- lutetium tantalum oxide (Lu3TaO7) [P2_1/c]: r2SCANh calculated direct gap Eg^dir 5.03 eV, theoretical density 9.75 g/cm³, energy relative to the most stable decomposition products 2 meV per atom
- lanthanum bismuth sulfide (LaBiS3) [Pnma]: HSE06+D3 calculated direct gap Eg^dir 1.87 eV, theoretical density 6.37 g/cm³, energy relative to the most stable decomposition products 14 meV per atom
- RbGeS2 [C2/m]: HSE06 calculated direct gap Eg^dir 2.97 eV
- Cs2Pd3Te4 [Fmmm]: HSE06 calculated direct gap Eg^dir 1.49 eV
- lead indium iodide (PbInI3) [R-3]: BEEF-vdW calculated direct gap Eg^dir 2.23 eV
- LaGaOSe2 [Pca2_1]: HSE06 calculated direct gap Eg^dir 2.61 eV
- elpasolite Cs2NaScF6: r2SCAN0 calculated direct gap Eg^dir 10.82 eV, theoretical density 4.38 g/cm³, energy relative to the most stable decomposition products -34 meV per atom
- MgSnF6 [R-3]: HSE06 calculated direct gap Eg^dir 7.86 eV
- cesium selenide (CsSe) [Immm]: HSE06 calculated direct gap Eg^dir 2.48 eV
- γ-cuprous bromide [F-43m]: HSE06 calculated direct gap Eg^dir 2.20 eV [measured: band gap 2.99 eV (zincblende)]
- Tm(OH)3 (thulium(III) hydroxide) [Cc]: HSE06 (remark: 4f levels left out) calculated direct gap Eg^dir 6.64 eV
- BaAlBO4 [F-43m]: HSE06 calculated direct gap Eg^dir 5.53 eV, theoretical density 4.04 g/cm³, energy relative to the most stable decomposition products 52 meV per atom
- TeO2 [P212121]: HSE06 calculated direct gap Eg^dir 4.41 eV [measured: TeO2 (alpha-TeO2 (paratellurite), P41212): smallest direct gap 3.79 eV (powder, diffuse reflectance spectroscopy)]
- cesium potassium vanadium fluoride (Cs2KVF6) [Fm-3m]: r2SCAN+rVV10 calculated direct gap Eg^dir 1.02 eV
- MgTiSeCl3 [P2_1/m]: r2SCAN+U+rVV10 calculated direct gap Eg^dir 0.43 eV
- aluminum titanium tin oxide (Al2TiSnO6) [P-3]: HSE06 calculated direct gap Eg^dir 3.41 eV